triclinic Ni7Cu4Zn (space group P-1) was studied in r2SCAN meta-GGA, where its atomic volume equals 11 Å^3/atom.
Within r2SCAN+rVV10, trigonal ordered RbYTe0.5S1.5 (space group P3m1) is found to have an atomic volume of 29 Å^3/atom.
YCoHfN3 (space group R3m) was studied in r2SCAN meta-GGA, where its atomic volume equals 13 Å^3/atom.
In the lab, MnSe (P63mc) shows a volume of 24.70 Å³/atom (diffraction). MnSe (space group R-3m) was studied in r2SCAN meta-GGA, where its atomic volume equals 20 Å^3/atom.
Within r2SCAN meta-GGA, Nb3Te (space group Pm-3n) is found to have an atomic volume of 18 Å^3/atom.
Within r2SCAN+rVV10, tetragonal RbSrI2Br (space group P4/mmm) is found to have an atomic volume of 48 Å^3/atom.
Within HSE06 hybrid DFT, rhombohedral Bi2AsTe (space group R-3m) is found to have an atomic volume of 30 Å^3/atom.
Within HSE06 hybrid DFT, tetragonal ordered Hf2Ni2AlSb0.5As0.5 (space group I-4) is found to have an atomic volume of 17 Å^3/atom.
HfGeSe4 (space group I41/a) was studied in HSE12s, where its atomic volume equals 22 Å^3/atom.
orthorhombic Sr5GeAs2 (space group Pnma) was studied in HSE06 hybrid DFT, where its atomic volume equals 33 Å^3/atom.
triclinic ordered SnS1.5Se0.5 (space group P-1) was studied in MACE-MPA-0+D3(BJ) (machine-learned potential), where its atomic volume equals 23 Å^3/atom.
Within DFT (PBEsol), monoclinic Sr3Nb4O8Te (space group P21/m) is found to have an atomic volume of 15 Å^3/atom.